Ca2YPt9 (R-3m) by r2SCAN meta-GGA -> bare conduction-electron plasma energy Ep 3.69 eV, lowest principal unscreened plasma frequency 2.85 eV, −ε1/ε2 at 633 nm 0.42, total solar absorptance of an opaque surface 35 %, T_vis of a 10 nm film 22 %, width of the photon-energy range with hyperbolic dispersion 0.00 eV
Ba2ZnSbO6 (Fm-3m) by r2SCAN meta-GGA -> E_form -2.16 eV/atom
Li2YScS4 (lithium yttrium scandium sulfide) (P2/m) by r²SCAN shifted to the HSE06 gap -> index of refraction for 589 nm light polarized perpendicular to the bc-plane 2.42, refractive index along the c axis at 589 nm 2.57, refractive index along the b axis at 589 nm 2.57
NaGeTaO5 (C2/c), evaluated at temperature T = 300 K by r2SCAN meta-GGA -> phonon thermal conductivity in the a direction inside one 100 nm grain 2.0 W/(m K), grain-interior phonon thermal conductivity parallel to b at 100 nm grain size 1.6 W/(m K), phonon thermal conductivity in the c direction inside one 100 nm grain 2.9 W/(m K)
Hf3GeP2 (Immm) by r2SCAN meta-GGA -> ρλ figure of merit along the worst transport axis 16.8 ×10⁻¹⁶ Ω m²
ScRhPdSb (scandium rhodium palladium antimonide) (F-43m) by r2SCAN meta-GGA -> average atomic basin volume of scandium from Bader analysis 10.2 Å^3, average atomic basin volume of rhodium from Bader analysis 19.6 Å^3, average atomic basin volume of palladium from Bader analysis 18.3 Å^3, average atomic basin volume of antimony from Bader analysis 20.2 Å^3
B33 ZrAl by r2SCAN meta-GGA -> incompressibility 115 GPa
ordered Cd0.25Zn0.75Se (Amm2), evaluated at temperature T = 300 K by r²SCAN+rVV10 -> cubic anharmonic force as a percentage of the harmonic force at classical thermal displacements 22, four-phonon scattering as a percentage of all scattering of heat-carrying phonons 19, Wigner coherence term as a percentage of total κL 2
Ca2Rh3P3 (calcium rhodium phosphide) (Pmmn) by r2SCAN meta-GGA -> 400–700 nm absorption cross section per volume of a sphere in water in the small-particle limit 18 μm²/μm³, 700–1350 nm absorption cross section per volume of a sphere in water in the small-particle limit 5.5 μm²/μm³
Ru-Cu-Al compound Ru3CuAl2 (P-3m1), (11-20) slab, 8.4 Å thick by HSE06 hybrid DFT -> near-Fermi-level density of states (DOS, window half-width ≈ 0.2 eV) 0.669 states/eV per atom
U-Pt-Al compound UPt2Al3 (P6/mmm) by DFT (PBEsol) (remark: not the ground state) -> near-Fermi-level density of states (DOS, window half-width ≈ 0.2 eV) 1.366 states/eV per atom, spin polarization near the Fermi level 62.98 %, G_VRH 76.82 GPa, E_VRH 197.1 GPa, C11 231.8 GPa, C12 99.93 GPa
film of tetragonal MgSiAs2(001) on tetragonal MgGeAs2(001), fit 2 by r²SCAN+rVV10 -> work of separation per unit interface area 2.26 J/m², shortest cross-interface distance d_min 2.35 Å, interface dipole potential step 0.44 eV
rock-salt gadolinium mononitride by revPBE+D3 -> average volume per atom 14.9 Å³ per atom [observed: volume = 15.62 Å³/atom (diffraction)]
NaP15 (sodium phosphide) (P-1), C at the P position, 2i site at (0.02, 0.44, 0.34) by r²SCAN+rVV10 with HSE06 band edges -> number of unpaired electrons per defect of charge 0 1, number of unpaired electrons per defect of charge -1 0.00
Bi7Sb (bismuth antimonide) (Cm) by r²SCAN+rVV10 -> total DOS at the Fermi energy calculated with SOC 0.03 per eV per atom
Mg-Sc-Ni compound MgScNi (Cmcm), (0 0 1) slab, 3.8 Å thick by r2SCAN meta-GGA -> near-Fermi-level density of states (DOS, window half-width ≈ 0.2 eV) 0.841 states/eV per atom
μ-Nb6Fe7 (R-3m) by r2SCAN meta-GGA -> E_form -0.03 eV/atom
ZrCu8In3 (P3m1) by r2SCAN meta-GGA -> bare conduction-electron plasma energy Ep 3.43 eV, lowest principal unscreened plasma frequency 3.11 eV, position of the lowest plasmon resonance 13.47 eV, −ε1/ε2 at 633 nm 0.72, total solar absorptance of an opaque surface 30 %, T_vis of a 10 nm film 22 %
rhodium sulphate (R-3), p-type conduction by HSE06 with spin–orbit coupling (remark: The holes are so heavy that they may hop rather than move in bands, which the calculation assumes) -> Seebeck coefficient at 900 K and a carrier concentration of 1e+18 cm⁻³ 851 μV/K, Seebeck coefficient at 900 K and a carrier concentration of 1e+19 cm⁻³ 653 μV/K, Seebeck coefficient at 900 K and a carrier concentration of 1e+20 cm⁻³ 454 μV/K, Seebeck coefficient at 900 K and a carrier concentration of 1e+21 cm⁻³ 256 μV/K
Zr-Cu compound ZrCu (P4/nmm) by r²SCAN, at 300 K with vibrations -> mean atomic volume at T = 300 K (r²SCAN, lattice vibrations included) 17.49 Å³ per atom
Cu4AuAl (C2/m) by r2SCAN meta-GGA -> average atomic basin volume of copper from Bader analysis 12.7 Å^3, average atomic basin volume of gold from Bader analysis 19.8 Å^3, average atomic basin volume of aluminum from Bader analysis 7.3 Å^3
Ba-Rh-Ag compound Ba2RhAg2 (C2/m) by r2SCAN meta-GGA -> 44 component of the elastic stiffness tensor in Voigt notation 11.3 GPa, 55 component of the elastic stiffness tensor in Voigt notation 14.5 GPa, 66 component of the elastic stiffness tensor in Voigt notation 11.8 GPa, 15 component of the elastic stiffness tensor in Voigt notation 0.9 GPa, 25 component of the elastic stiffness tensor in Voigt notation 4.7 GPa, 35 component of the elastic stiffness tensor in Voigt notation -5.0 GPa
ordered Ga0.875Al0.125As (F-43m), Ga self-interstitial by HSE06 hybrid DFT (remark: further charges may be stable) -> (1+/0) CTL above the VBM 1.46 eV, donor ionization energy (1+/0) 0.00 eV
EuY3V4O16 (europium yttrium vanadium oxide) (C222) by r2SCAN meta-GGA -> E_hull 1 meV atom⁻¹, atomization energy per atom 6.49 eV/atom, mass per unit volume 4.52 g cm⁻³
Ca4PdAg (P4/mcc) by r2SCAN meta-GGA -> bare conduction-electron plasma energy Ep 3.88 eV, lowest principal unscreened plasma frequency 3.52 eV, position of the lowest plasmon resonance 3.80 eV, width of the transparent window on the high-energy side of the plasmon 0.00 eV, −ε1/ε2 at 633 nm 1.9, total solar absorptance of an opaque surface 27 %
Ni-Mg compound Ni3Mg (I4/mmm) by PBEsol+SOC (remark: doubtful: the average over energy may be far from the value at the Fermi level itself, and can even change the other way) -> near-Fermi-level density of states (DOS, window half-width ≈ 0.2 eV) 1.236 states/eV per atom
TlBi2ScO6 (thallium bismuth scandium oxide) (R3) by r²SCAN shifted to the HSE06 gap -> static refractive index n(0) 2.32, electronic dielectric constant 5.39, index of refraction n for 589 nm light 2.42, optical anisotropy Δn in the long-wavelength limit 0.092, birefringence at 589 nm 0.119, reciprocal dispersive power 17
MgGa4O7 (magnesium gallium oxide) (C2/c), Si at the Ga position, 8f (0.15, 0.08, 0.83), growth conditions giving the lowest defect formation energy by r²SCAN with HSE06 band edges -> formation energy for EF in the middle of the band gap -1.23 eV
Rb2TlVSe4 (rubidium thallium vanadium selenide) (I-42m) by r²SCAN+rVV10 -> electron effective mass 1.50 mₑ
Y-Mg-Al compound Y3MgAl (Cmcm) by r2SCAN meta-GGA -> slope of ln(magnetic moment) vs. ln(volume) 0.13, bulk modulus B 51.9 GPa
CoPtGe (cobalt platinum germanide) (P2_1/m) by r2SCAN meta-GGA -> total DOS at the Fermi energy calculated with SOC 0.45 per eV per atom
C12H24Br8Fe3N24 (P-3) by r²SCAN+rVV10 -> n(Fe 3d) per atom summed over filled states 6.2, centre of gravity of the occupied Fe 3d states with respect to the top of the valence band -3.53 eV, n(C 2p) per atom summed over filled states 2.7, centre of gravity of the occupied C 2p states with respect to the top of the valence band -6.41 eV, n(N 2p) per atom summed over filled states 2.8, centre of gravity of the occupied N 2p states with respect to the top of the valence band -5.29 eV